Computed values

## triclinic C₁₂H₁₀Cl₂HgN₂O₄ in P1̄, at 0.5 GPa
HSE06+D3 results
V/N: 10.9 Å³ per atom
measured: C12H10Cl2HgN2O4 (P-1) at ambient pressure: volume = 11.63 Å³/atom (298 K, diffraction)

## Zr3FeN in Cmcm
r²SCAN, harmonic results
highest lattice vibrational frequency from the r2SCAN meta-GGA: 501 cm⁻¹
lowest r2SCAN phonon frequency at zone-boundary points q = G/2 (negative if imaginary): 50 cm⁻¹
upper-to-lower edge frequency ratio of the lowest phonon band gap (r2SCAN, 1 if no gap): 1.49
volumetric heat capacity at 298 K in the harmonic approximation (r2SCAN): 2.252 MJ/(m³·K)

## tetragonal La₂ZrAu₃Al₄ in P4̄m2
DFT (r2SCAN) results
K_0: 95 GPa

## hexagonal Co₆ZnAs₄ in P6̄m2
DFT (r2SCAN) results
V/N: 12.6 Å³ per atom

## Ho2Cu2O5 in Pna21
DFT (r2SCAN) results
K_0: 136 GPa

## YAgO2 in P63/mmc
DFT (r2SCAN) results
C11: 179 GPa
C12: 62.8 GPa
C13: 78.7 GPa
C33: 265 GPa
C44: 9.2 GPa

## Pm-3m LaCd(100) on I-42d CuInTe2(001)
r²SCAN+rVV10 results
shortest nearest-neighbor distance across the interface: 2.98 angstrom
interface dipole Δ: -2.42 eV

## trigonal Ga₃AlPAs₃ in P3m1
GW (G₀W₀@PBEsol) results
computed E_g: 1.61 eV

## Zn2MoO4(TeO3) in P21, F on O's site, site 2a at 0.25 0.99 0.05, in the growth that favours it most
r²SCAN with HSE06 band edges results
remark: further charges may be stable
defect formation energy of the +1 charge state for E_F at the valence band edge: -2.30 eV

## orthorhombic Pd₅Pt₆Al in Immm
DFT (r2SCAN) results
orbital-resolved DOS at E_F for Pd 4d (eV⁻¹ per Pd atom): 1.21
orbital-resolved DOS at E_F for Pt 5d (eV⁻¹ per Pt atom): 1.28
orbital-resolved DOS at E_F for Al 3p (eV⁻¹ per Al atom): 0.14

## Y6GeAs5 in C2/m
DFT (r2SCAN) results
orbital-resolved DOS at E_F for Y 4d (eV⁻¹ per Y atom): 0.20
orbital-resolved DOS at E_F for Ge 4s (eV⁻¹ per Ge atom): 0.002
orbital-resolved DOS at E_F for Ge 4p (eV⁻¹ per Ge atom): 1.23
orbital-resolved DOS at E_F for As 4s (eV⁻¹ per As atom): 0.002
orbital-resolved DOS at E_F for As 4p (eV⁻¹ per As atom): 0.25

## orthorhombic TaAu₅ in Amm2, (010) surface plane, 7.0 Å thick
DFT-PBEsol results
avg. NN distance r_NN: 2.708 angstrom
film thickness measured between the outermost atomic centers: 5.682 angstrom
minimum atomic pair distance r_min: 2.499 angstrom

## monoclinic BaPd₂S₄ in P2₁/m, Se_{S} defect, Wyckoff site 2e at 0.8, 0.25, 0.51, growth conditions giving the lowest defect formation energy
r²SCAN with HSE06 band edges results
defect formation energy of the 0 charge state for E_F at the valence band edge: -0.05 eV

## SiSe2 in P21/c, interstitial Se
hybrid DFT (HSE06) results
E(+/2+) - E_VBM: 0.00 eV
E_CBM - E(+/2+): 3.08 eV
E(0/+) - E_VBM: 0.22 eV
E_CBM - E(0/+): 2.86 eV
E(-/0) - E_VBM: 2.86 eV
E_CBM - E(-/0): 0.22 eV

## MgHg4Se5 in I-4m2
r²SCAN with spin–orbit coupling results
remark: The undoped crystal's own electrons and holes change the coefficient by 10 μV/K or more up to 10¹⁹ per cm³ at 300 K, up to 10²⁰ at 600 K and up to 10²⁰ at 900 K, and the second set's often at heavier doping and lower temperature too. Those values, of which some even have their sign reversed, hang on the gap, and on giving electrons and holes the same relaxation time. r2SCAN can close a real gap. HSE06 gives these bands a gap of 0.32 eV
relaxation-time-normalized electrical conductivity of the undoped crystal parallel to the a axis at 300 K: 0.62 ×10¹⁸ per Ω m s
relaxation-time-normalized electrical conductivity of the undoped crystal parallel to the a axis at 600 K: 1.6 ×10¹⁸ per Ω m s
relaxation-time-normalized electrical conductivity of the undoped crystal parallel to the a axis at 900 K: 3.0 ×10¹⁸ per Ω m s
ratio of c-axis electrical conductivity to relaxation time at 300 K without doping: 0.36 ×10¹⁸ per Ω m s
ratio of c-axis electrical conductivity to relaxation time at 600 K without doping: 1.1 ×10¹⁸ per Ω m s
ratio of c-axis electrical conductivity to relaxation time at 900 K without doping: 2.0 ×10¹⁸ per Ω m s

## tetragonal Rh₂AuIn in P4/mmm
DFT (r2SCAN) results
electric field gradient V_zz at Rh: -1.80 ×10²¹ V/m²
In-site field-gradient asymmetry parameter: 0.00

## tetragonal LaCu₂AlSi in P4/nmm
DFT (r2SCAN) results
ħω_p (intraband, unscreened): 4.94 eV
smallest principal Drude plasma energy ħω_p: 4.63 eV
lowest plasmon energy ħω_pl: 14.45 eV
opaque-surface solar absorptance α_sol: 43 %
fraction of daylight transmitted by a 10-nm-thick film: 29 %
spectral extent of optical hyperbolicity: 0.00 eV

## orthorhombic CaFe₂SiC in Cmcm
DFT (r2SCAN) results
net spin moment: 0.00 μB/atom

## cubic Lu₃Ni₆Si₂ in Im3̄m
DFT (r2SCAN) results
absorptive part of the interband relative permittivity at 3 eV: 9.2
absorptive part of the interband relative permittivity at 5 eV: 6.6

## TiO2 in Pnma, electrons
r²SCAN with spin–orbit coupling results
maximum power factor divided by relaxation time at 300 K: 13 ×10¹⁰ W/(m K² s)
maximum power factor divided by relaxation time at 600 K: 29 ×10¹⁰ W/(m K² s)
maximum power factor divided by relaxation time at 900 K: 41 ×10¹⁰ W/(m K² s)

## monoclinic BaSbO₃ in C2/m, +0.75% uniaxial deformation along [001]
DFT-PBEsol results
remark: doubtful
harmonic mean of the directional hole effective masses: 0.627 mₑ

## tetragonal CrFe₄Co in P4/mmm
DFT (r2SCAN) results
mean Bader effective charge Q_B of Cr: 0.35 e
mean Bader effective charge Q_B of Fe: -0.03 e
mean Bader effective charge Q_B of Co: -0.25 e

## orthorhombic Y₂PdS in Cmcm
DFT (r2SCAN) results
spectral extent of optical hyperbolicity: 0.00 eV
mean imaginary dielectric constant ε₂ due to interband transitions at wavelengths of 800 to 2500 nm: 21

## monoclinic SrCdB₂O₅ in C2/c
DFT (r2SCAN) results
highest polar longitudinal optical phonon frequency: 1441 cm⁻¹

## monoclinic Ba₂SrY₂Cu₂PtO₁₀ in C2/m
r²SCAN+U+rVV10 results
computed E_g: 1.90 eV

## cubic KOs₂O₆ in Fd3̄m
DFT (LDA) results
ΔH_f: -1.51 eV/atom

## PtV2S6 in C2/m, -1% uniaxial strain along [010]
PBEsol+DMFT results
max. long-lived d moment (PM state): 0.066 μB
largest instantaneous d-shell magnetic moment: 1.750 μB
m*/m_band: 1.048

## ScFeCo2 in R-3m, (10-11) surface
DFT (r2SCAN) results
work function φ: 3.34 eV

## orthorhombic AgCu₅ in Cmmm, (010) surface plane, 21.9 Å thick
hybrid DFT (HSE06) results
computed E_g: 0.00 eV

## rhombohedral CoBO₃ in R3̄c, S_{O} defect, atomic chemical potentials pinned by the products of host decomposition
r²SCAN with HSE06 band edges results
defect formation energy of the 0 charge state for E_F at the valence band edge: 7.45 eV

## tetragonal SrNiIrAs₂ in I4̄m2
DFT (r2SCAN) results
remark: metallic, and in good metals electrons carry most of the heat
Pugh ratio (K/G): 2.70
longitudinal speed of sound: 3.87 km/s
transverse speed of sound: 1.93 km/s
average sound velocity: 2.16 km/s
Debye temp.: 240 K
minimum phonon thermal conductivity: 0.60 W/(m·K)

## NiAs-type PtSn in P63/mmc
PBEsol with spin–orbit coupling results
phonon energy ħω below which 50% of the resistivity ρ(77 K) arises: 8.1 meV